Laboratory data

Q: What unit cell volume has been measured for Ce2Br3N (I41/a, Z = 16, diffraction)?
A: 2585 Å³.

Task: give the experimental result for CaGaAu (Pnma, Z = 4, diffraction).
Answer: unit cell volume 255.8 Å³

Task: give the experimental result for Ca2NBr (R-3m, hexagonal axes, 12 atoms per cell).
Answer: unit cell volume 257.9 Å³

Task: give the experimental result for Ba2H3NO6 (P-62m, 12 atoms per cell, single crystal, single-crystal X-ray diffraction).
Answer: unit cell volume 157.1 Å³